Calculated properties

orthorhombic VMn2Co3B3 [Pmma] by r²SCAN => largest atomic moment 2.81 μB, magnetisation 1.25 T, size of the spin polarisation at Fermi level 62 %, lead of parallel spins over the best other order 58.1 meV per magnetic atom
monoclinic NiIn2O5 [P2_1/c] by r2SCAN+U => largest atomic moment 1.09 μB, magnetisation 0.00 T, lead of parallel spins over the best other order -76 meV per magnetic atom
triclinic Nb5Co4Ge [P1] by r²SCAN => largest atomic moment 0.88 μB, magnetisation 0.00 T, size of the spin polarisation at Fermi level 0.00 %, lead of parallel spins over the best other order -78 meV per magnetic atom
orthorhombic CaYNiF7 [Pnma] by r2SCAN+U (remark: the magnetic order is undecided) => largest atomic moment 1.75 μB, magnetisation 0.00 T, lead of parallel spins over the best other order 0.0 meV per magnetic atom
Mn2Hf3MoN3 [P4/mmm] by r²SCAN => largest atomic moment 2.28 μB, magnetisation 0.00 T, size of the spin polarisation at Fermi level 0.00 %
tetragonal MgNi2O4 [I4_1/amd] by r2SCAN+U => largest atomic moment 0.98 μB, magnetisation 0.33 T, lead of parallel spins over the best other order 4 meV per magnetic atom
cubic MnPo [F-43m] by r2SCAN+rVV10 => largest atomic moment 4.40 μB, magnetisation 0.00 T, lead of parallel spins over the best other order -80 meV per magnetic atom
monoclinic V2Se9 [C2/c] by r2SCAN+rVV10 => largest atomic moment 1.03 μB, magnetisation 0.00 T, lead of parallel spins over the best other order -135 meV per magnetic atom
monoclinic Na3Cu(CO3)(PO4) [P2_1/m] by r2SCAN+U => largest atomic moment 0.73 μB, magnetisation 0.00 T, lead of parallel spins over the best other order -9 meV per magnetic atom
tetragonal CoNi [I4_1/amd] by r²SCAN => largest atomic moment 1.99 μB, magnetisation 1.40 T, size of the spin polarisation at Fermi level 65 %, lead of parallel spins over the best other order 143 meV per magnetic atom; vs experimental value: CoNi (alloy, Fm-3m): ordered moment = 1.8 μB (for Co, neutron diffuse scattering); CoNi (Fm-3m): saturation moment per atom = 1.2 μB (extrapolated to 0 K and infinite field, magnetic induction)
tetragonal Gd4Co3Ga16 [P4/mmm] by r²SCAN => largest atomic moment 7.09 μB, magnetisation 0.00 T, size of the spin polarisation at Fermi level 0.00 %, lead of parallel spins over the best other order -17 meV per magnetic atom
monoclinic Co2Zn [P2_1/m] by r²SCAN => largest atomic moment 1.87 μB, magnetisation 1.14 T, size of the spin polarisation at Fermi level 56 %, lead of parallel spins over the best other order 51.2 meV per magnetic atom